First-principles data

Measurements on LuBO3 (R-3c) find a volume of 11.31 Å³/atom (diffraction). PBEsol, at 300 K with vibrations predicts that calcite LuBO₃ (R3̄c) has a volume at 300 K with vibrations by PBEsol of 11.27 Å³ per atom.